Simulation summary

Compound & Space group & Case & Functional & Volume [Å³ per atom] & experiment \\
\hline
LaMn2ThTe8 & P4mm & - & r2SCAN+rVV10 & 32.4 & - \\
D023 MnPd$_{3}$ & - & -3% biaxial strain parallel to (001) & DFT (PBEsol) & 14.1 & unstrained MnPd3 (I4/mmm): volume 14.83 Å³/atom (diffraction) \\
dichromium boride & I4/mcm & +2% biaxial strain parallel to (001) & DFT (r2SCAN) & 9.5 & unstrained Cr2B (I4/mcm): volume 9.67 Å³/atom (diffraction) \\
Ba2WAlO6 & Fm-3m & - & optPBE-vdW & 12.8 & - \\
scandium monoboride & Pnma & - & DFT (r2SCAN) & 13.5 & - \\
Ca4La2As3O2 & I4/mmm & - & DFT (r2SCAN) & 23.1 & - \\
C10H11BrO3 & Cc & - & r2SCAN+rVV10 & 9.3 & - \\
tetragonal KTi2Ta4Bi2 & I4/mmm & - & DFT (r2SCAN) & 21.7 & - \\
ZrV2O6 & Cm & spins parallel & DFT (PBEsol) & 11.1 & - \\
AgCNS & Cm & - & PET-MAD-S 1.6 (machine-learned potential) & 23.0 & AgCNS (C2/c): volume 17.71 Å³/atom (diffraction) \\
Y$_{3}$Rh$_{2}$ZnAu$_{2}$ & Ama2 & - & DFT (PBEsol) & 19.9 & - \\
Ca$_{3}$Th$_{2}$PuP$_{6}$ & C2/m & - & r2SCAN+rVV10 & 24.9 & - \\
spinel MnSc$_{2}$Se$_{4}$ & - & - & DFT (r2SCAN) & 24.6 & - \\
MgTiPtIr & F-43m & - & SOGGA11 & 15.4 & - \\
LiSr$_{5}$GdMg$_{5}$O$_{12}$ & P$\bar{1}$ & - & DFT (r2SCAN) & 13.0 & - \\
GaAl$_{3}$P$_{2}$Bi$_{2}$ & R3m & +1.5% biaxial strain parallel to (0001) & DFT (r2SCAN) & 26.5 & - \\
BaSrGe & Pnma & - & LAK & 37.7 & - \\
Ca2Pt2Hg & Immm & - & PET-OMat-S (machine-learned potential) & 22.9 & - \\
Sr4Mg6F19 & I23 & - & DFT (r2SCAN) & 13.2 & - \\
Ti$_{3}$V$_{3}$Sb$_{2}$ & R32 & - & DFT (r2SCAN) & 16.4 & - \\
Li3Ca2NpS6 & C2/m & - & DFT (r2SCAN) & 20.7 & - \\
Ba$_{6}$NaCd$_{2}$In$_{3}$ & Immm & - & hybrid DFT (HSE06) & 39.9 & - \\
Ba$_{8}$IrPdAu$_{2}$ & P2/m & - & DFT (r2SCAN) & 45.9 & - \\
CuIn$_{3}$Sb$_{2}$Te$_{2}$ & P$\bar{4}$m2 & - & r2SCAN+rVV10 & 32.2 & - \\
MgMnSi & P4/nmm & -1.2% uniaxial strain along [001] & DFT (PBEsol) & 15.0 & - \\
Sn2SbCl7 & C2/c & - & r2SCAN+rVV10 & 29.0 & - \\
BaZn$_{4}$Sc$_{2}$O$_{8}$ & P2/m & - & DFT (r2SCAN) & 13.6 & - \\
Ga$_{4}$AlP$_{3}$As$_{2}$ & R3m & - & DFT (r2SCAN) & 21.3 & - \\
Hf$_{3}$Mn$_{8}$Ga & P3m1 & - & DFT (r2SCAN) & 15.3 & - \\
cubic boron nitride & - & - & optB88-vdW & 5.9 & volume 5.91 Å³/atom (diffraction) \\
SnCl2F & I4/mmm & at 2 GPa & PBEsol+D3(BJ) & 27.6 & - \\
trigonal CsIrS2 & P-3m1 & - & AM05 & 22.3 & - \\